DFT results

LiGdSiO4 (space group I-4) was studied in HSE06, where its formation energy equals -3.01 eV atom⁻¹.
Ra3Bi2O6 (space group I4/mmm) was studied in r²SCAN, where its formation energy equals -2.11 eV atom⁻¹.
Within r²SCAN, Sr2Rh3Zn (space group R-3m) is found to have a formation energy of -0.36 eV atom⁻¹.
A random alloy of La3Ir0.625Ta0.375O7 (space group Cmcm) was studied in r²SCAN, where its formation energy equals -3.15 eV atom⁻¹.
W2Ti2STe7 (space group P3m1) was studied in vdW-DF3-opt2 (remark: doubtful: it includes the strain energy of another functional's geometry), where its formation energy equals -0.37 eV atom⁻¹.
PdNi4Cu4In3 (space group P3m1) was studied in BLYP (remark: doubtful: it includes the strain energy of another functional's geometry), where its formation energy equals 0.08 eV atom⁻¹.
Within r²SCAN, Mg4RhPd2Ag (space group R-3m) is found to have a formation energy of -0.53 eV atom⁻¹.
Within r²SCAN, a random alloy of Ta1.875Ru0.125O5 (space group C2/c) is found to have a formation energy of -2.95 eV atom⁻¹.
Sr2Hf3O8 (space group C2/m) was studied in r²SCAN, where its formation energy equals -3.62 eV atom⁻¹.
Within r²SCAN, C14 ScFe2 is found to have a formation energy of -0.15 eV atom⁻¹.
Within r²SCAN, Ca3Si4 (space group P63/m) is found to have a formation energy of -0.53 eV atom⁻¹. As measured, Ca3Si4 (P63/m) has a formation enthalpy of -284.2 kJ/mol (powder, 298 K, Knudsen effusion mass spectrometry and microbalance).
Sc2O3 (scandium oxide) (space group P63/mmc) was studied in r2SCAN+D3(BJ), where its formation energy equals -3.78 eV atom⁻¹. Experiment gives Sc2O3 (Ia-3) a formation enthalpy of -1908 kJ/mol (298 K, Kubaschewski thermochemical tables).
KBiTe2 (space group R-3m) was studied in PBEsol+D3(BJ) (remark: doubtful: it includes the strain energy of another functional's geometry), where its formation energy equals -0.57 eV atom⁻¹.
AgReBr6 (space group R-3) was studied in r2SCAN+rVV10, where its formation energy equals -0.37 eV atom⁻¹.
PbGe3Te4 (space group Pm) was studied in HSE06, where its formation energy equals -0.13 eV atom⁻¹.
BaV2O6·H2O (space group P212121) was studied in LAK, where its formation energy equals -2.45 eV atom⁻¹.